[r2SCAN] MgZn5Se6 [P3m1] (remark: without LO-TO splitting): maximum zone-center phonon frequency (no LO-TO splitting) = 329 cm-1
[HSE06] Pd3Al [P63/mmc]: frequency of the lowest Γ-point optical mode (negative values denote imaginary frequencies) = -87.25 cm-1
[r2SCAN+rVV10] TlTbP2Se6 [P21]: mean atoms-in-molecules (AIM) charge on Tl = 0.60 e, mean atoms-in-molecules (AIM) charge on Tb = 1.89 e, mean atoms-in-molecules (AIM) charge on P = 0.42 e, mean atoms-in-molecules (AIM) charge on Se = -0.55 e
[r2SCAN + SOC] Ni4Pt5 [I4/mmm]: spin part of the magnetisation = 0.45 T
[r2SCAN] Y3RuAl3Ge2 [P-62m]: imaginary part of the dielectric constant due to interband transitions at 3 eV = 20, imaginary part of the dielectric constant due to interband transitions at 5 eV = 9.9
[r2SCAN] CrCoAs2 [Pmn21]: intraband plasma frequency = 3.50 eV, vF,rms = 4.30 ×10⁵ m/s, ρ·λ = 18.3 ×10⁻¹⁶ Ω m², lowest Drude plasma frequency = 3.02 eV, maximum plasma energy ħω_p = 4.28 eV, resistivity scaling figure of merit ρλ for the best axis = 11.9 ×10⁻¹⁶ Ω m²
[HSE06+D3] B1 AgCl: calculated energy gap = 2.40 eV [measured: band gap = 3.25 eV]
[r2SCAN+rVV10] CsAsCl4 [P21]: splitting of the top two valence bands = 0.00 eV
[r2SCAN] Y2RhSi2 [C2/m]: elastic stiffness constant C44 = 81.6 GPa, elastic stiffness constant C55 = 64.2 GPa, elastic stiffness constant C66 = 85.9 GPa, elastic stiffness constant C15 = -9.1 GPa, elastic stiffness constant C25 = 1.0 GPa, elastic stiffness constant C35 = 1.7 GPa
[r2SCAN shifted to the HSE06 gap] La2ZnTi2O8 [P-4m2]: direct absorption onset at α = 1 μm⁻¹ = 4.19 eV, calculated E_onset − Eg = 0.24 eV, direct absorption onset at α = 10 μm⁻¹ = 5.02 eV, α at 589 nm (direct transitions only) = 0.00 per μm, ideal solar cell efficiency η (thickness L = 0.5 μm, direct absorption) = 0.0 %
[r2SCAN] Hf3NbGa2 [Cmmm]: zz component of the Nb electric-field-gradient tensor in its principal axis system = 5.49 ×10²¹ V/m², Nb quadrupolar asymmetry parameter ηQ = 0.36, abs(CQ) for Nb = 42.5 MHz, highest Nb NQR frequency = 7.00 MHz, zz component of the Ga electric-field-gradient tensor in its principal axis system = 1.80 ×10²¹ V/m², Ga quadrupolar asymmetry parameter ηQ = 0.06
[r2SCAN] CoPdPt2 [R3m]: electronic density of states N(EF) with SO coupling = 0.98 per eV per atom
[r2SCAN] ordered W2.5Mo0.5Al [P-4m2]: dNN(W–Mo) = 2.47 angstrom, shortest W–W distance = 2.49 angstrom, dNN(W–Al) = 2.77 angstrom
[r2SCAN+rVV10 with HSE06 band edges] Au(111) (Fm-3m) contact to Bi2O2Se(101) (I4/mmm), lattice match 2 (remark: this method failed a lab check: a barrier's change between two metals on one substrate): Schottky barrier height for electrons = 0.232 eV, Schottky barrier height for holes = 0.716 eV
[HSE06 + SOC] VO2F [Pnma], holes: thermopower S with 1e+18 carriers/cm³ at 900 K = 810 μV/K, thermopower S with 1e+19 carriers/cm³ at 900 K = 612 μV/K, thermopower S with 1e+20 carriers/cm³ at 900 K = 414 μV/K, thermopower S with 1e+21 carriers/cm³ at 900 K = 217 μV/K
[AM05+U] BePb2Zn2Te5 [R3m]: calculated energy gap = 0.20 eV